## CsFe2Se3 [Cmcm], (130) surface, ending in Se over Se
r²SCAN+rVV10 results
surface energy σ: 0.28 J/m^2

## ScPdAs [Pnma]
r²SCAN results
magnitude of CQ(As): 67.6 MHz
As NQR frequency ν_NQR (highest line): 34.1 MHz

## CsPa(AsO4)2 [P-3m1]
r²SCAN results
mean net atomic charge of Cs from Bader analysis: 0.92 e
mean net atomic charge of Pa from Bader analysis: 3.14 e
mean net atomic charge of As from Bader analysis: 2.84 e
mean net atomic charge of O from Bader analysis: -1.22 e

## arupite (Ni3(PO4)2·8H2O)
r²SCAN+U+rVV10 results
mean atomic volume: 7.7 Å3/atom
observed: volume = 7.99 Å³/atom (298 K, diffraction)

## Er2HfS5 [Pnma], Co on Hf's site
r²SCAN with HSE06 band edges results
emission FWHM at 300 K for electron capture in charge state 0: 0.33 eV

## C5H4O2S3 [P21/c]
r²SCAN+rVV10 results
ΔE_hull: 347 meV atom⁻¹
atomisation energy per atom: 4.60 eV/atom
ρ: 1.87 g/cm^3

## Bi2MnTe4 [R-3m]
r²SCAN+rVV10 results
largest atom-resolved magnetic moment: 4.47 μ_B
μ_0M_s: 0.00 T
lowest energy among non-FM spin configurations, referenced to FM: -2 meV per magnetic atom
observed: ordered moment = 4.04 μB (for Mn, 10 K, neutron powder diffraction)

## Mg2RuO4 [P4122]
r²SCAN results
formation energy from the elements: -2.17 eV/atom

## ordered Hf0.25Zr0.75Cu [Cm]
r²SCAN results
formation energy from the elements: -0.14 eV/atom

## TiNb3B8 [P6/mmm]
r²SCAN results
total magnetic moment per atom: 0.00 μB per atom

## Ba4Ge4O11 [Pmc21]
r²SCAN results
mean atomic volume: 17.9 Å3/atom

## La3Au2Si4 [C2/m], (010) surface, film thickness 6.4 Å
r²SCAN results
work function: 3.49 eV